DFT results

According to PBEsol, trigonal ScInAlN3 in P3m1, No. 156 (+1% uniaxial strain along [0001]) (remark: without LO-TO splitting) has a highest-frequency Γ mode without LO–TO splitting of 658 cm⁻¹.
At the r²SCAN+rVV10 level, ThO(CO3) in Amm2 (remark: without LO-TO splitting) shows a highest-frequency Γ mode without LO–TO splitting of 1464 cm⁻¹.
At the PET-OMAD-S (machine-learned potential) level, rhombohedral Al4C3 in R-3m (remark: without LO-TO splitting) shows a highest-frequency Γ mode without LO–TO splitting of 845 cm⁻¹. When it is measured, the highest zone-centre phonon is 864.4 cm⁻¹ (powder, Raman).
At the PET-MAD-S 1.6 (machine-learned potential) level, cubic antiperovskite MgCNi3 (+2% biaxial strain in the (001) plane, other dimensions held) (remark: without LO-TO splitting) shows a highest-frequency Γ mode without LO–TO splitting of 604 cm⁻¹.
At the SevenNet-l3i5 (machine-learned potential) level, GaInSb2 in C222 (remark: without LO-TO splitting) shows a highest-frequency Γ mode without LO–TO splitting of 126 cm⁻¹.
According to PBEsol, rhombohedral Al2NP in R3m, No. 160 (remark: without LO-TO splitting) has a highest-frequency Γ mode without LO–TO splitting of 641 cm⁻¹.
At the PET-OMat-S (machine-learned potential) level, trigonal HfTi2CN2 in P-3m1, No. 164 (remark: without LO-TO splitting) shows a highest-frequency Γ mode without LO–TO splitting of 624 cm⁻¹.
At the PET-OMAD-S (machine-learned potential) level, cubic LuZnSn in F-43m, No. 216 (remark: without LO-TO splitting) shows a highest-frequency Γ mode without LO–TO splitting of 174 cm⁻¹.
According to PET-OMat-S+D3(BJ) (machine-learned potential), tetragonal InAl2P2As in I-4m2, No. 119 (remark: without LO-TO splitting) has a highest-frequency Γ mode without LO–TO splitting of 425 cm⁻¹.
According to PET-OMAD-S (machine-learned potential), Al3N2P in Imm2 (remark: without LO-TO splitting) has a highest-frequency Γ mode without LO–TO splitting of 651 cm⁻¹.
According to MACE-MPA-0 (machine-learned potential), tetragonal scandium orthotantalate in I-4m2, No. 119 (remark: without LO-TO splitting) has a highest-frequency Γ mode without LO–TO splitting of 643 cm⁻¹.
At the PET-OMat-S (machine-learned potential) level, cubic CdIn2 in Fm-3m, No. 225 (remark: without LO-TO splitting) shows a highest-frequency Γ mode without LO–TO splitting of 98 cm⁻¹.
According to PBEsol, orthorhombic Ag3In in Pmm2, No. 25 (remark: without LO-TO splitting) has a highest-frequency Γ mode without LO–TO splitting of 168 cm⁻¹.
According to PBEsol, cubic CdAg in Pm-3m, No. 221 (remark: without LO-TO splitting) has a highest-frequency Γ mode without LO–TO splitting of 140 cm⁻¹.
According to PBEsol, antiperovskite Sr3NSb (at 1 GPa) (remark: without LO-TO splitting) has a highest-frequency Γ mode without LO–TO splitting of 245 cm⁻¹.
At the PBEsol level, tetragonal SrMoS4 in I4_1/a, No. 88 (remark: without LO-TO splitting) shows a highest-frequency Γ mode without LO–TO splitting of 489 cm⁻¹.
According to r²SCAN, rock-salt zirconium(IV) carbide (at 4 GPa) (remark: without LO-TO splitting) has a highest-frequency Γ mode without LO–TO splitting of 420 cm⁻¹. In experiments on ZrC (Fm-3m) at ambient pressure, the zone-centre TO phonon is 13 THz (zone-centre optical mode, TO and LO not distinguished).
According to r²SCAN, tetragonal NaMgBN2 in P4/nmm, No. 129 (remark: without LO-TO splitting) has a highest-frequency Γ mode without LO–TO splitting of 1852 cm⁻¹.
At the r²SCAN level, orthorhombic Si3O5F2 in Ama2, No. 40 (remark: without LO-TO splitting) shows a highest-frequency Γ mode without LO–TO splitting of 1226 cm⁻¹.
According to PBEsol, orthorhombic Mg5ZnO6 in Cmmm, No. 65 (+0.5% biaxial strain in the (001) plane) (remark: without LO-TO splitting) has a highest-frequency Γ mode without LO–TO splitting of 556 cm⁻¹.
At the MACE-MPA-0 (machine-learned potential) level, tetragonal TiVB2 in P4/mmm, No. 123 (on the lattice of TiVC2) (remark: without LO-TO splitting) shows a highest-frequency Γ mode without LO–TO splitting of 795 cm⁻¹.
According to PBEsol, LiF in Fm-3m (at 10 GPa) (remark: without LO-TO splitting) has a highest-frequency Γ mode without LO–TO splitting of 407 cm⁻¹. Measurements on LiF (Fm-3m) at ambient pressure find a highest zone-centre phonon of 305.2 cm⁻¹.
At the r²SCAN level, hexagonal Au2PdSn in P-6m2, No. 187 (remark: without LO-TO splitting) shows a highest-frequency Γ mode without LO–TO splitting of 164 cm⁻¹.
According to PET-MAD-S 1.6 (machine-learned potential), TaNbC2 in P-6m2 (remark: without LO-TO splitting) has a highest-frequency Γ mode without LO–TO splitting of 694 cm⁻¹.